According to HSE06, NiRhCo₈ [P4/m] has a theoretical band-gap energy of 0.00 eV.

At the r2SCAN level, Li₃Pd₂Ga₃ [R3m] shows a palladium 4d density of states at the Fermi energy per eV per palladium atom of 0.21, a gallium 4s density of states at the Fermi energy per eV per gallium atom of 0.064 and a gallium 4p density of states at the Fermi energy per eV per gallium atom of 0.49.

At the r2SCAN level, Sr₂CuRhO₆ [I4/m] shows a spectral position of the reflectivity minimum of 460 nm and a reflectivity at the dip wavelength of 13 %.

According to r2SCAN, Mg5Ga2 [Ibam] has a Ga 4s electron count per atom (filled states) of 1.7, a DOS-weighted average of E − E_F over occupied Ga 4s states of -6.44 eV, a Ga 4p electron count per atom (filled states) of 3.9 and a DOS-weighted average of E − E_F over occupied Ga 4p states of -2.39 eV.

According to PBEsol, B4PNSb2 [Pmm2] has an electronic density of states near the Fermi level (within about 0.2 eV) of 0.094 states/eV per atom.

At the PET-OMat-S (machine-learned potential) level, Ga₄AlB₃P₈ [Pmm2] (remark: without LO-TO splitting) shows a highest-frequency Γ mode without LO–TO splitting of 656 cm^-1.

According to HSE06 + spin-orbit coupling, p-type carriers in Sb₄SiTe₇ [P3̄m1] has a S at carrier concentration 1e+18 cm⁻³ and T = 600 K of 119 μV K⁻¹, a S at carrier concentration 1e+19 cm⁻³ and T = 600 K of 236 μV K⁻¹ and a S at carrier concentration 1e+20 cm⁻³ and T = 600 K of 167 μV K⁻¹.

According to r2SCAN and HSE06, NbSiO4 [I41/amd] has a band center of the strongest IR absorption of 887 cm^-1, an absolute infrared intensity of the most intense band of 1991 km/mol, an IR intensity summed over all modes of 5659 km/mol and a highest infrared-active longitudinal optical mode frequency of 1140 cm^-1.

At the r2SCAN level, Y₅Co₂Al [I4/mcm] shows a shortest Co–Co bond length of 2.25 Å, an Y–Co nearest-neighbor distance of 2.84 Å and an Y–Al nearest-neighbor distance of 3.22 Å.

At the r2SCAN level, LuGa₃ [Pm3̄m] shows a K_0 of 77 GPa.

According to BEEF-vdW, Co₃RuPd₄Si₄ [I4̄2m] (remark: doubtful: it includes the strain energy of another functional's geometry) has a formation energy from the elements of -0.44 eV/atom.

According to r2SCAN, ordered Ba₀.₅Sr₀.₅Y₂O₄ [Pmc2₁] has a bulk/shear modulus ratio of 1.88, a longitudinal acoustic velocity of 6.16 km s⁻¹, a shear wave velocity of 3.44 km s⁻¹, an average sound velocity of 3.83 km s⁻¹, a T_Debye of 461 K and a minimum lattice thermal conductivity of 1.2 W/m·K.

According to r2SCAN+U, FeMoSbO₆ [P4₂nm] has an AFM ordering temperature (T_N) of 64 K, a mean-field critical temperature of 97 K, a θ_CW of -0.84 K, a spin-wave bandwidth of 60 meV, a maximum magnon velocity v_max of 3.8 km s⁻¹ and a minimum spin-wave velocity of 3.0 km s⁻¹.

At the r2SCAN level, Mo₆ZnSi [Pm3̄] shows a bare Drude plasma energy of 4.51 eV, an energy of the lowest plasmon mode of 21.71 eV, a total solar absorptance of an opaque surface of 37 %, a T_vis of a 10 nm film of 13 % and an avg. Im ε_inter for λ from 800 to 2500 nm of 55.

According to r2SCAN with HSE06 band edges, substitutional Cl on the O site in γ-BiB₃O₆ [P2₁/c] (Wyck. 4e, frac. coords [0.23, 0.58, 0.94]) (remark: further charges may be stable) has a full width at half maximum of the emission band at 300 K for hole capture at charge 0 of 0.69 eV.

At the DD-RSH-CAM level, delafossite AgInO₂ shows a theoretical DD-RSH-CAM band gap of 2.43 eV. In the lab, it shows an optical gap of 1.9 eV (optical onset).

At the r2SCAN+rVV10 level, a-Hf₀.₄₆Al₀.₃₈Si₀.₁₆O₁.₈₁ (remark: a learned potential made the glass) shows a k_min(300 K) in the Cahill-Pohl model of 1.0 W/m·K, a Cahill-Pohl minimum thermal conductivity at high temperature of 1.2 W/m·K, a v_L of 5.30 km s⁻¹ and a shear wave velocity of 2.83 km s⁻¹.

At the HSE06 level, ordered Ta₂.₅Nb₁.₅Al₀.₅Ga₀.₅Ge [P1] shows an electronic density of states near the Fermi level (within about 0.4 eV) of 0.468 states/eV per atom and an enthalpy of mixing ΔH_mix from the P422 end members Ta₈AlGaGe₂ and Nb₈AlGaGe₂ of -3.079 meV atom⁻¹.

At the r2SCAN+rVV10 level, C₁₁H₁₃Cl₂N₃OPt [P1̄] shows a theoretical direct band gap of 2.52 eV and a theoretical fundamental gap including spin–orbit effects of 2.26 eV.

According to r2SCAN, TiMnGe₂ [Pbam] has a minimum site-exchange energy of two unlike atoms of 0.97 eV.

According to r2SCAN+U, MgNiGe₂O₆ [C2/c] has an AFM ordering temperature (T_N) of 8.1 K, a mean-field critical temperature of 11 K, a θ_CW of -0.91 K, a spin-wave bandwidth of 4.2 meV, a maximum magnon velocity v_max of 1.2 km s⁻¹ and a minimum spin-wave velocity of 0.66 km s⁻¹.

At the HSE06 level, CsTlHg₂F₈ [P2/m] shows a theoretical band-gap energy of 3.57 eV.

At the r2SCAN level, a-Si₀.₈₄Ti₀.₁₆O₂ (remark: a learned potential made the glass) shows a static dielectric constant ε_0 of 4.524.

According to r2SCAN+U, Hg₃UTe₂Br₆ [C2/m] has an occupied Te 5s band center relative to the valence band maximum of -10.88 eV, a Te 5p electron count per atom (filled states) of 4.4, an occupied Te 5p band center relative to the valence band maximum of -2.06 eV, a Br 4p electron count per atom (filled states) of 5.4 and an occupied Br 4p band center relative to the valence band maximum of -1.93 eV.